Formula; Space group; experiment; Theory; Result
CoV2F9; C2, #5; -; HSE06; "maximum absolute local magnetic moment on Co (atomic-sphere integration) 2.64 μB; maximum absolute local magnetic moment on V (atomic-sphere integration) 1.16 μB"
CoS2O6F2; P-3, #147; -; HSE06; maximum absolute local magnetic moment on Co (atomic-sphere integration) 2.67 μB
LiNi2TeO6; R3; -; HSE06; maximum absolute local magnetic moment on Ni (atomic-sphere integration) 1.70 μB
RbNiI3; P63/mmc; -; HSE06; maximum absolute local magnetic moment on Ni (atomic-sphere integration) 1.55 μB
MgFe2PaO6; R3, #146; -; HSE06; "maximum absolute local magnetic moment on Fe (atomic-sphere integration) 3.95 μB; maximum absolute local magnetic moment on O (atomic-sphere integration) 0.10 μB"
BaCeO2Cl; P4mm, #99; -; HSE06; maximum absolute local magnetic moment on Ce (atomic-sphere integration) 0.93 μB
Li2MnVF6; R3, #146; -; HSE06; "maximum absolute local magnetic moment on Mn (atomic-sphere integration) 4.24 μB; maximum absolute local magnetic moment on V (atomic-sphere integration) 2.28 μB"
CaPt2O6; P-31m, #162; -; HSE06; "maximum absolute local magnetic moment on Pt (atomic-sphere integration) 0.32 μB; maximum absolute local magnetic moment on O (atomic-sphere integration) 0.18 μB"
Ni3O2(BO3); Pbam, #55; -; HSE06; "maximum absolute local magnetic moment on Ni (atomic-sphere integration) 1.73 μB; maximum absolute local magnetic moment on O (atomic-sphere integration) 0.14 μB"
Na3Ni(AsO4)(CO3); P21/m, #11; -; HSE06; maximum absolute local magnetic moment on Ni (atomic-sphere integration) 1.72 μB
Al2TiI4Br4; C2/m, #12; -; HSE06; maximum absolute local magnetic moment on Ti (atomic-sphere integration) 1.62 μB
Fr2LiCr3F12; R-3m, #166; -; HSE06; maximum absolute local magnetic moment on Cr (atomic-sphere integration) 2.39 μB
Na3In3IrO8; R-3m; -; HSE06; maximum absolute local magnetic moment on Ir (atomic-sphere integration) 0.55 μB
K4Cr2O7; C2, #5; -; HSE06; maximum absolute local magnetic moment on Cr (atomic-sphere integration) 0.75 μB
Ba3Fe2ScO8; P2/c; -; HSE06; "maximum absolute local magnetic moment on Fe (atomic-sphere integration) 3.50 μB; maximum absolute local magnetic moment on O (atomic-sphere integration) 0.17 μB"
Ag2Cu2TeO6; C2/m, #12; -; HSE06; "maximum absolute local magnetic moment on Cu (atomic-sphere integration) 0.74 μB; maximum absolute local magnetic moment on O (atomic-sphere integration) 0.11 μB"
Ba3PtO5; P4/mbm; -; HSE06; "maximum absolute local magnetic moment on Pt (atomic-sphere integration) 0.71 μB; maximum absolute local magnetic moment on O (atomic-sphere integration) 0.22 μB"
NiCO4; P21, #4; -; HSE06; "maximum absolute local magnetic moment on Ni (atomic-sphere integration) 1.71 μB; maximum absolute local magnetic moment on O (atomic-sphere integration) 0.58 μB"
NaBa4U3O12; Im-3m; -; HSE06; maximum absolute local magnetic moment on U (atomic-sphere integration) 0.82 μB
NbTe2; P63/mmc, #194; -; HSE06; maximum absolute local magnetic moment on Nb (atomic-sphere integration) 0.63 μB
MnHBr4; P-1, #2; -; HSE06; maximum absolute local magnetic moment on Mn (atomic-sphere integration) 3.92 μB
paramontroseite VO2; Pnma; -; HSE06; maximum absolute local magnetic moment on V (atomic-sphere integration) 0.83 μB
Ba2CaBiO6; Fm-3m, #225; -; HSE06; maximum absolute local magnetic moment on O (atomic-sphere integration) 0.18 μB
KCaCrCl6; P-31c; -; HSE06; maximum absolute local magnetic moment on Cr (atomic-sphere integration) 2.77 μB
Rb2GeVF6; Fm-3m; -; HSE06; maximum absolute local magnetic moment on V (atomic-sphere integration) 2.28 μB
YTiF6; Immm; -; HSE06; maximum absolute local magnetic moment on Ti (atomic-sphere integration) 0.73 μB
C24H24Cl2CuN8O10; P-1, #2; -; HSE06; maximum absolute local magnetic moment on Cu (atomic-sphere integration) 0.74 μB
wolframite-type NiMoO4; -; NiMoO4 (C2/m): ordered moment 1.62 μB (for Ni, 1.5 K, neutron powder diffraction); HSE06; maximum absolute local magnetic moment on Ni (atomic-sphere integration) 1.70 μB
TlNiPtO4; Imma; -; HSE06; "maximum absolute local magnetic moment on Ni (atomic-sphere integration) 1.70 μB; maximum absolute local magnetic moment on Tl (atomic-sphere integration) 0.10 μB"
NaCrGe2Cl8; P-1; -; HSE06; maximum absolute local magnetic moment on Cr (atomic-sphere integration) 2.75 μB
RbCu2MoBr8; P-1, #2; -; HSE06; "maximum absolute local magnetic moment on Mo (atomic-sphere integration) 2.24 μB; maximum absolute local magnetic moment on Cu (atomic-sphere integration) 0.56 μB"
Na2(O2)Cl; C2/m; -; HSE06; maximum absolute local magnetic moment on O (atomic-sphere integration) 0.31 μB